{"formula": "InS", "sg": "R-3m", "xc": "HSE06+D3", "calculated band gap [eV]": 1.7, "observed": "InS (orthorhombic, Pnnm): band gap = 2.11 eV (single crystal, 10 K, optical absorption)"}
{"formula": "Bi4Te3Se3", "sg": "R3m", "xc": "HSE06+D3", "formation energy per atom [eV atom⁻¹]": -0.4}
{"formula": "BaPaPO2", "sg": "P4mm", "xc": "HSE06", "calculated direct gap Eg^dir [eV]": 2.31, "calculated band gap including spin-orbit coupling [eV]": 1.58, "calculated smallest same-k valence-to-conduction gap with SOC [eV]": 2.08}
{"formula": "Cs2RbPuF6", "sg": "Fm-3m", "xc": "r2SCAN shifted to the HSE06 gap", "long-wavelength refractive index": 1.48, "ε∞": 2.19, "optical constant n at 589 nm": 1.49, "Abbe number": 63, "threshold energy for direct absorption of 1 per micrometer [eV]": 5.32, "calculated absorption onset relative to the band gap [eV]": 2.11}
{"formula": "Fm-3m CaS(100) on Pnma Ca2Ge(001)", "xc": "r2SCAN+rVV10 with HSE06 band edges", "valence-band edge of CaS above that of Ca2Ge [eV]": -2.98, "conduction-band edge of CaS above that of Ca2Ge [eV]": -0.280}
{"formula": "BaSrAuGa", "sg": "R3m", "case": "on the lattice of BaSrIrGa", "xc": "r²SCAN", "remark": "doubtful", "unscreened plasma frequency along c [eV]": 1.200, "ρλ along the c-axis [10⁻¹⁶ Ω m²]": 75.35}
{"formula": "Ba3SrCu2Se4", "sg": "P6322", "xc": "r²SCAN", "magnetization M [μ_B/atom]": 0.0}
{"formula": "Zr5Ni2Pt", "sg": "P-4m2", "xc": "HSE06", "calculated band gap [eV]": 0.0}